DFT-r2SCAN predicts that Y$_2$LaGe$_4$ (Immm, No. 71) has an electrons per atom (filled shells, Ge 4s) of 1.3, a band centre from the Fermi level (filled shells, Ge 4s) of -8.92 eV, an electrons per atom (filled shells, Ge 4p) of 2.8 and a band centre from the Fermi level (filled shells, Ge 4p) of -3.05 eV.
LAK gives Cd$_4$As$_2$Br$_3$ (Pa$\bar{3}$, No. 205) a lattice constant a of 12.992 Å. Experimentally, Cd4As2Br3 (Pa-3) has a = 12.625 Å (150 K, diffraction).
r2SCAN+rVV10 shifted to the HSE06 gap gives MgCaSrAsP (Cmc2$_1$, No. 36) a refractive index at long wavelengths of 2.72, an electronic permittivity of 7.37, a refractive index at 589 nm of 3.13, a birefringence at long wavelengths of 0.020, a birefringence at 589 nm of 0.019 and an onset of direct absorption at 1 per μm of 2.15 eV.
DFT-HSE06 gives A15 V3Ga (Pm-3n) (+1.8% shear strain between [110] and [001]) (remark: doubtful: the cells may differ in a second way, such as a distortion that only some of them made, so their differences needn't come from the stated change) a density of states within about 0.2 eV of the Fermi level of 1.198 states/eV per atom, an energy relative to the unstrained cell of -0.346 meV/atom and a shear stress of -0.733 GPa.